| crystal | space group | system | theory | remark | result | experiment |
|---|---|---|---|---|---|---|
| RhCo2 | No. 227 | neutral Rh antisite on the Co site (Rh_Co), 24-atom cell, Co-rich | DFT-r2SCAN | - | formation enthalpy 0.9 eV | - |
| AgCu3In4Te8 (-211) | No. 1 | outermost layer half a plane of Te, subsurface AgCu3In4Te4, from the bulk band edges | r²SCAN+rVV10 | - | surface electron affinity 4.4 eV | - |
| CuAg2In4 | C2/m | - | DFT-r2SCAN | - | n(Cu 3d) per atom summed over filled states 9.7; normalized first moment of the occupied Cu 3d projected density of states about EF -3.41 eV; n(Ag 4d) per atom summed over filled states 9.8; normalized first moment of the occupied Ag 4d projected density of states about EF -5.41 eV; n(In 5s) per atom summed over filled states 1.3; normalized first moment of the occupied In 5s projected density of states about EF -5.29 eV | - |
| CdBe4S3Te2 | No. 44 | - | DFT-PBEsol | - | mean atomic volume 19 A^3/atom | - |
| YBiO3 | No. 62 | Zr-for-Y substitution (Zr_Y) | r²SCAN with HSE06 band edges | - | (1+/1−) thermodynamic transition level above the valence band edge 2.72 eV; (1+/1−) thermodynamic transition level below the conduction band edge 1.23 eV | - |
| K4Na2AsBi | No. 187 | - | DFT-HSE06 | - | computed minimum direct band gap 0.399 eV | - |
| Rb3NaNp2Se6 | C2/m | - | r²SCAN+rVV10 | - | E_hull 0.0 meV/atom; crystal binding energy relative to isolated atoms 4.08 eV/atom; mass per unit volume 5.48 g/cm³; spin-orbit-corrected formation energy per atom -1.606 eV/atom | - |
| K3AlO3 | No. 12 | - | DFT-r2SCAN | - | Vzz(Al) 3.03 ×10²¹ V/m²; Al-site field-gradient asymmetry parameter 0.21; Al NQCC (absolute value) 10.7 MHz; highest ν_NQR(Al) 3.20 MHz | - |
| Bi4MgO8 | No. 1 | - | DFT-r2SCAN | - | powder SHG coefficient 20.6 pm/V; max. d_SHG (all polarizations parallel) 34.8 pm/V; Miller δ 0.173 pm/V | - |
| Na2MgSiS4 | No. 121 | - | DFT-HSE06 | - | mean atomic volume 20 A^3/atom | - |
| Sc3Ru | No. 71 | - | DFT-r2SCAN | - | n(Sc 3d) per atom summed over filled states 1.8; normalized first moment of the occupied Sc 3d projected density of states about EF -1.33 eV; n(Ru 4d) per atom summed over filled states 7.6; normalized first moment of the occupied Ru 4d projected density of states about EF -2.06 eV | - |
| eskolaite (chromic oxide) | - | - | DFT-HSE06 | - | mean atomic volume 10 A^3/atom | volume 9.64 Å³/atom (diffraction) |
| magnesium metagermanate | No. 146 | R3 order with 88% unlike pairs | DFT-PBEsol | - | mean atomic volume 10 A^3/atom | MgGeO3 (C2/c): volume 10.88 Å³/atom (293 K, diffraction) |
| CrAu6Ga | No. 69 | - | DFT-r2SCAN | - | second-order elastic constant C11 152 GPa; second-order elastic constant C12 129 GPa; second-order elastic constant C13 136 GPa; second-order elastic constant C22 137 GPa; second-order elastic constant C23 136 GPa; second-order elastic constant C33 140 GPa | - |
| wurtzite ZnO | P63mc | N on O's site next to S on O's site | DFT-HSE06 | N_O–S_O can rearrange into a lower defect | association energy (EF = Ev + Eg/2, isolated defects minus complex) 0.24 eV; association energy (n-type limit, EF = Ec, isolated defects minus complex) 0.01 eV; association energy (neutral defects, isolated defects minus complex) 0.24 eV | - |
| AgZnAsO4 | I-4 | - | DFT-PBEsol | - | mean atomic volume 15 A^3/atom | - |
| Sc4C3 | I-43d | - | DFT-r2SCAN | - | first-neighbor distance r(Sc–C) 2.25 angstrom | - |
| epsilon-vanadium oxyphosphate | No. 9 | at 600 K | DFT-r2SCAN | - | phonon frequency at 50% of cumulative κ_lat (grain size 100 nm) 86 cm-1; phonon frequency at 90% of cumulative κ_lat (grain size 100 nm) 407 cm-1 | - |
| Co4PtNi3 | No. 160 | - | EAM (force field) | - | lowest zone-center optical phonon frequency (negative if imaginary) 41.00 cm-1 | - |
| BaNi2Ge | No. 194 | - | DFT-r2SCAN | - | length of lattice vector a 4.133 angstrom; lattice constant c 11.09 angstrom; mass per unit volume 6.627 g/cm³; ⟨dNN⟩ 2.578 angstrom; minimum interatomic distance 2.408 angstrom | - |
| Ba2Ca(BO3)2 (11-2) | No. 12 | outermost layer O, subsurface O and Ba | DFT-r2SCAN | - | occupied surface-state energy relative to the VBM 0.21 eV; mean of the two principal surface stresses (tension positive) -0.1 N/m | - |
| Ba3SnP3 | No. 14 | free holes | r²SCAN + SOC | The undoped crystal's own electrons and holes change the coefficient by 10 μV/K or more up to 10¹⁸ per cm³ at 900 K, and the second set's often at heavier doping and lower temperature too. Those values hang on the gap, and on giving electrons and holes the same relaxation time. r2SCAN usually makes a gap too narrow. HSE06 gives these bands a gap of 1.37 eV | S at carrier concentration 1e+18 cm⁻³ and T = 600 K 597 μV/K; S at carrier concentration 1e+19 cm⁻³ and T = 600 K 400 μV/K; S at carrier concentration 1e+20 cm⁻³ and T = 600 K 210 μV/K; S at carrier concentration 1e+21 cm⁻³ and T = 600 K 53 μV/K | - |
| FeP2O7 | No. 4 | - | r²SCAN+U | - | heat of formation -2.1 eV/atom | - |
| CrNi5 (10-10) | No. 189 | 3.7 Å film | DFT-HSE06 | - | density of electronic states g(E) within roughly 0.2 eV on either side of the Fermi level 0.188 states/eV per atom; spin polarisation in the vicinity of the Fermi level 27.52 %; largest on-site spin moment 3.228 μ_B | - |